DFT results

| Formula | Space group | Case | Functional | Remark | Result | experimental value |
|---|---|---|---|---|---|---|
| Ca2BiScO6 | No. 14 | temp. 600 K | DFT-r2SCAN | - | heat-carrier mean free path (median) 18 nm; κ-weighted median phonon speed 3.3 km/s; median heat-carrier lifetime 3.9 ps | - |
| NaPuCl4 | No. 123 | - | r²SCAN+rVV10 | - | valence band effective density of states Nv at room temperature 2e+20 cm⁻³; energy offset ΔE to the next same-spin valence band 0.15 eV; depth of the opposite-spin valence-band top below the VBM 1.65 eV | - |
| AgIn2 | No. 194 | - | r²SCAN+SOC | - | calculated bandgap energy 0.00 eV | AgIn2 (C16, I4/mcm): band gap = 0 eV (a metal, no gap) |
| (010) KZrSe2F surface | No. 11 | 5.7 Å thick | SevenNet-l3i5+D3(BJ) (machine-learned potential) | - | specific surface energy 0.65 J m⁻² | - |
| ZrTiTe | No. 62 | - | DFT-r2SCAN | - | Ti–Te nearest-neighbor distance 2.73 angstrom; Zr–Te nearest-neighbor distance 2.93 angstrom | - |
| GaSb0.244As0.756 | No. 216 | random solid solution | r²SCAN+rVV10 | - | ΔE_mix 19.4 meV/atom; regular-solution interaction parameter 0.210 eV per shared site; density 5.43 g/cm^3; relative excess volume V^E/V_Vegard 0.0 % | - |
| Ti2Pd3Ag | No. 99 | cadmium at the silver position (Cd_Ag), on 1 of 4 sublattice sites | DFT (LDA) | doubtful: it includes the strain energy of another functional's geometry | substitution energy E_sub -0.25 eV | - |
| La2Si2O7 | No. 1 | neutral silicon vacancy (V_Si), lattice site 1a (0.46 0.87 0.05), μ_Si at the Si-rich limit | DFT-r2SCAN | - | total moment difference (final − initial) 0.0 μ_B | - |
| CuAu(101) bonded to LiCl(110) (rock salt structure) | - | - | r²SCAN+rVV10 | this method failed a lab check: a work of adhesion's change between two substrates | ideal work of separation 0.52 J m⁻²; effective work of adhesion min(W_sep, 2γ_metal) 0.52 J m⁻²; equilibrium contact angle 129 ° | - |
| ZnSe0.636S0.364 | F-43m | random alloy | DFT-r2SCAN | - | ΔE_mix 7.3 meV/atom; regular-solution interaction parameter 0.063 eV per shared site; density 4.91 g/cm^3; relative excess volume V^E/V_Vegard -0.1 % | - |
| KDyS2 | R-3m | - | r²SCAN+rVV10 | - | mean atomic volume 25.4 Å^3/atom | volume = 25.68 Å³/atom (294 K, diffraction) |
| Rb2Li14Pb3O14 | No. 71 | lithium vacancy (V_Li), crystallographic site 16o, (x, y, z) = (0.23, 0.34, 0.13) | DFT-HSE06 | further charges may be stable | (1+/0) CTL above the VBM 0.54 eV; (1+/0) CTL below the CBM 2.88 eV; (0/1-) CTL above the VBM 0.89 eV; (0/1-) CTL below the CBM 2.54 eV | - |
| (001) ZnSnSbAs surface | No. 9 | terminated by half a layer of SbAs, with ZnSn beneath, from the bulk band edges | r²SCAN+rVV10 | - | surface IP 4.74 eV | - |
| cubic Sc2O3 | No. 206 | magnesium–vacancy defect pair (Mg_Sc–V_O) | PBE0 | - | (1+/0) CTL above the VBM 4.29 eV; (0/1-) CTL above the VBM 5.03 eV | - |
| Rb2LiCoH6 | No. 164 | - | DFT-r2SCAN | - | average self-force constant of Rb 32 N/m; average self-force constant of Li 72 N/m; average self-force constant of Co 452 N/m; average self-force constant of H 79 N/m | - |
| HfS3 | P21/m | +3% uniaxial strain along [100] | optB88-vdW | - | calculated direct band gap 1.268 eV | HfS3 (monoclinic ZrSe3-type, P21/m): smallest direct gap = 2.3 eV (nanostructure, UV-vis-NIR absorption) |